Computed values

crystal & symmetry & system & functional & remark & volume [Å³ per atom] & measured \\
\hline
ordered PbSnS$_{0.5}$Te$_{1.5}$ & P4/mmm, tetragonal & - & SCAN & - & 31 & - \\
C$_{29}$H$_{23}$OP & Cc, monoclinic & - & PET-OMAD-S+D3(BJ) (machine-learned potential) & doubtful: the cell isn't fully relaxed & 10 & volume 10.57 Å³/atom (273 K, diffraction) \\
KTlS$_{2}$ (potassium thallium sulfide) & I4/mcm, tetragonal & - & optB88-vdW & - & 26 & - \\
RbCeF$_{4}$ (rubidium cerium fluoride) & Pnma, orthorhombic & - & r2SCAN+U & - & 16 & - \\
ordered Mg$_{0.4}$Cd$_{0.2}$Hg$_{0.4}$Te & C222, orthorhombic & - & PET-OMAD-S (machine-learned potential) & - & 34 & - \\
Li$_{2}$SrPaF$_{8}$ (lithium strontium protactinium fluoride) & I$\bar{4}$, tetragonal & - & DFT (r2SCAN) & - & 13 & - \\
Ag4Mg5Tl & P4/mmm & +4.5% biaxial strain in the (001) plane & PET-OMat-S (machine-learned potential) & - & 20 & - \\
ordered Hf$_{0.5}$Ti$_{0.5}$S$_{0.5}$SeTe$_{0.5}$ & Pm, monoclinic & - & rev-vdW-DF2 & - & 24 & - \\
AuBrTe & P2$_{1}$/c, monoclinic & - & r2SCAN+rVV10 & - & 29 & - \\
Fe$_{2}$Ga$_{2}$Ir$_{2}$VZr & P$\bar{4}$m2, tetragonal & - & DFT (PBEsol) & - & 14 & - \\
MgY$_{2}$ intermetallic & I4/mmm, tetragonal & +1.5% (100) biaxial strain & PET-OMat-S (machine-learned potential) & - & 30 & - \\
NbGeW2Si2 & Amm2 & - & DFT (PBEsol) & - & 15 & - \\
Zr$_{2}$In$_{2}$N (zirconium indium nitride) & R$\bar{3}$m, rhombohedral & - & MACE-MPA-0 (machine-learned potential) & - & 19 & - \\
CoFeGeSiY & Pmn2$_{1}$, orthorhombic & 2/2 SL & DFT (r2SCAN) & - & 15 & - \\
Br$_{2}$GeLi$_{6}$O$_{4}$ & F$\bar{4}$3m, cubic & - & DFT (r2SCAN) & - & 14 & - \\
Y$_{3}$Mg$_{2}$ intermetallic & P4/mmm, tetragonal & - & DFT (r2SCAN) & - & 29 & - \\
SbHPOBr3F6 & Pnma & - & r2SCAN+rVV10 & - & 19 & - \\
Bi2RuO6 & C2/m & - & DFT (r2SCAN) & - & 13 & - \\
ordered Mg$_{0.5}$Cd$_{0.25}$Zn$_{0.25}$O & I$\bar{4}$2m, tetragonal & +2.4% (001) biaxial strain & DFT (r2SCAN) & - & 13 & - \\
BaCd intermetallic & Pm$\bar{3}$m, cubic & - & revTPSS & - & 37 & - \\
Ba$_{6}$AgIn intermetallic & I4/mmm, tetragonal & - & DFT (r2SCAN) & - & 52 & - \\
CdMg$_{2}$Se$_{2}$Te & Cmc2$_{1}$, orthorhombic & - & r2SCAN+rVV10 & - & 29 & - \\
monoclinic RbYNiS3 & No. 11 & - & r2SCAN+rVV10 & - & 26 & - \\
Zr$_{2}$In intermetallic & Cmcm, orthorhombic & - & MACE-MPA-0 (machine-learned potential) & - & 22 & - \\
Ba3Ag9Au2 & Immm & - & DFT (r2SCAN) & - & 24 & - \\
Mg2Ti3N2 & R-3m & - & DFT (r2SCAN) & - & 14 & - \\
α-pentatantalum trisilicide & I4/mcm, tetragonal & - & DFT (r2SCAN) & - & 16 & volume 15.76 Å³/atom (diffraction) \\
BrGaI & P1, triclinic & - & r2SCAN+rVV10 & - & 37 & - \\
PtAu$_{3}$Zn$_{8}$ intermetallic & Fmmm, orthorhombic & - & DFT (r2SCAN) & - & 17 & - \\
Ba$_{4}$Ag$_{3}$Ge$_{20}$ (barium silver germanide) & Pm$\bar{3}$n, cubic & - & DFT (PBE) & - & 25 & volume 23.59 Å³/atom (diffraction) \\
Sr3Ta2O7 & Cmcm & - & DFT (r2SCAN) & - & 14 & - \\
La$_{2}$RuAl$_{3}$ intermetallic & R$\bar{3}$m, rhombohedral & - & DFT (r2SCAN) & - & 21 & - \\